Simulation summary

formula  space group  system  theory  remark  result  experimental value
Hf2MoFe3  No. 166  -  DFT (r2SCAN)  -  mean Bader charge (Hf) 1.29 e; mean Bader charge (Mo) -0.79 e; mean Bader charge (Fe) -0.60 e  -
GaAl3O6  No. 148  electrons  HSE06+SOC  -  Seebeck coefficient at 900 K (doping 1e+18 per cm³) -512 μV/K; Seebeck coefficient at 900 K (doping 1e+19 per cm³) -316 μV/K; Seebeck coefficient at 900 K (doping 1e+20 per cm³) -138 μV/K  -
LaPdZn  No. 62  under uniaxial strain of -2% in the [001] direction  hybrid DFT (HSE06)  -  volume 21.8 Å³/atom  -
Pb6STe5  C2/m  +2% biaxial strain in the (010) plane, other dimensions held  hybrid DFT (HSE06)  -  calculated band gap 1.09 eV  -
Sr2HfO4  No. 138  N incorporated on the O sublattice (N_O)  r²SCAN, against HSE06's band edges  -  defect's classical barrier to capture 0.74 eV  -
Ta3Nb2W4  No. 12  -  DFT (r2SCAN)  -  plasma frequency 6.38 eV; rms Fermi velocity 5.86 ×10⁵ m/s; resistivity times mean free path 7.86 ×10⁻¹⁶ Ω m²; lowest plasma frequency 5.55 eV; highest plasma frequency 7.25 eV; resistivity times mean free path along best axis 6.11 ×10⁻¹⁶ Ω m²  -
Ag6RhF12  No. 148  -  hybrid DFT (HSE06)  -  calculated band gap 0.17 eV  -
LiMnVF6  P42nm  -  r²SCAN+U  -  rms displacement along one axis at 298 K (Li) 0.138 Å; rms displacement along one axis at 298 K (Mn) 0.095 Å; rms displacement along one axis at 298 K (V) 0.082 Å; rms displacement along one axis at 298 K (F) 0.115 Å  -
La2Ir4AlSi3  No. 115  -  DFT (r2SCAN)  -  field gradient Vzz (La) 6.24 ×10²¹ V/m²; field gradient's asymmetry (La) 0.27; quadrupole coupling size (La) 31.1 MHz; highest NQR line (La) 6.61 MHz; field gradient Vzz (Al) -0.82 ×10²¹ V/m²; field gradient's asymmetry (Al) 0.00  -
Cu2FeF6  No. 14  -  r²SCAN+U  -  largest atomic moment 3.47 μB; lead of parallel spins over the best other order -18 meV per magnetic atom  -
MgCu5In2  No. 123  -  DFT (r2SCAN)  -  reflectance (450 nm) 59 %; reflectance (550 nm) 52 %; reflectance (633 nm) 41 %; reflectance (650 nm) 39 %  -
amorphous Cu50Zr32Si18  -  -  DFT (r2SCAN)  a learned potential made the glass  density 7.052 g/cm³; formation energy -0.288 eV/atom  -
Cs3B6H12S4Br  No. 186  T/K = 300  DFT (r2SCAN)  -  frequency below which heat is carried (50%) 25 cm-1; frequency below which heat is carried (90%) 61 cm-1  -
IrSi2  No. 64  -  DFT (r2SCAN)  -  interband ε2 (3 eV) 8.4; interband ε2 (5 eV) 11  -
Hf3Co4Zn  No. 166  -  DFT (r2SCAN)  -  calculated band gap 0.00 eV  -
RuHCl5  No. 15  -  r²SCAN+rVV10  -  mean electron effective mass 8.10 m_e  -
V4Pd  No. 69  -  DFT (r2SCAN)  -  bulk modulus 199 GPa  -
BiSc(BO3)2  R-3  at 300 K  DFT (r2SCAN)  -  lattice thermal conductivity within one 100 nm grain (a) 3.9 W/(m K); lattice thermal conductivity within one 100 nm grain (b) 3.9 W/(m K); lattice thermal conductivity within one 100 nm grain (c) 2.9 W/(m K)  -
Ag2CuPt2O6  No. 12  -  DFT (r2SCAN)  -  elastic constant (C11) 195 GPa; elastic constant (C12) 78.2 GPa; elastic constant (C13) 70.6 GPa; elastic constant (C22) 183 GPa; elastic constant (C23) 76.5 GPa; elastic constant (C33) 227 GPa  -
TaNiGa  No. 216  -  PBEsol+DMFT  -  largest lasting moment of a d shell in the paramagnet 0.000 μB; largest instantaneous moment of a d shell 1.052 μB  -
cubic TiN(100)/orthorhombic SrHfO3(010)  -  -  r²SCAN+rVV10  this method failed a lab check: work of separation  work of separation 2.41 J/m²  -
enargite-type Cu3PSe4  -  -2% (001) biaxial strain  DFT (PBEsol)  -  volume 19.6 Å³/atom  unstrained Cu3PSe4 (Pmn21): volume 20.45 Å³/atom (diffraction)
MgFePd14  No. 123  -  DFT (r2SCAN)  -  site moments (Fe) 3.61 μB  -
(100) A15 V3Pd surface  No. 223  terminated by a half-occupied layer of V, with V2Pd beneath  DFT (r2SCAN)  -  work function 4.31 eV  -
YInGa2Br6  No. 146  -  r²SCAN+rVV10  -  energy above hull 111 meV/atom; cohesive energy 3.35 eV/atom; density 3.96 g/cm³  -
Sm2Co(SO4)2(TeO3)2  P-1  -  r²SCAN+U  -  net moment without 4f moments 3 μB per formula unit; magnetisation without 4f moments 0.12 T  -
CdPSe3 on GeI2  -  -  r²SCAN+rVV10 with HSE06 band edges  -  electron barrier from the lower sheet into the upper -0.269 eV  -
Am(SO4)2·4H2O  No. 70  -  r²SCAN+rVV10  -  field gradient Vzz (S) -1.75 ×10²¹ V/m²; field gradient's asymmetry (S) 0.67; quadrupole coupling size (S) 2.93 MHz; highest NQR line (S) 1.57 MHz  -
Na2LuIn3Te6  P-3m1  -  r²SCAN+rVV10  -  density 6.20 g/cm³; energy above competing phases 14 meV/atom; cohesive energy 3.36 eV/atom; states at Fermi level 0.15 per eV per atom  -
Sr3CoNbO7  No. 8  -  r²SCAN+U shifted to the HSE06 gap  -  calculated onset above band gap 1.02 eV; onset of direct absorption at 10 per μm 3.27 eV; direct absorption at 589 nm 0.012 per μm; efficiency of an ideal solar cell 0.5 μm thick by direct absorption 7.0 %  -
HfMnFe4  No. 216  -  DFT (r2SCAN)  -  net magnetic moment 1.92 μB/atom  -
AlZrSbO6  No. 102  -  DFT (r2SCAN)  -  shear modulus 114 GPa; Young's modulus 291 GPa; Poisson ratio 0.28; density 5.59 g/cm³; hydrostatic bulk modulus 213 GPa; universal anisotropy index 1.0  -